Reported measurements

Q: What unit cell volume has been measured for MgCO3 (R-3c, hexagonal axes, 30 atoms per cell, X-ray diffraction)?
A: 280.7 Å³, or 9.36 Å³ per atom.

Q: What unit cell volume has been measured for Li3U7P5O35 (P-421m, 100 atoms per cell, diffraction)?
A: 1437 Å³, or 14.37 Å³ per atom.

Q: What unit cell volume has been measured for BaAg6O4 (Pnna, 44 atoms per cell, diffraction)?
A: 765.4 Å³, or 17.40 Å³ per atom.

Q: What unit cell volume has been measured for Sc2FeB2Rh5 (P4/mbm, Z = 2, diffraction)?
A: 262.6 Å³, or 13.13 Å³ per atom.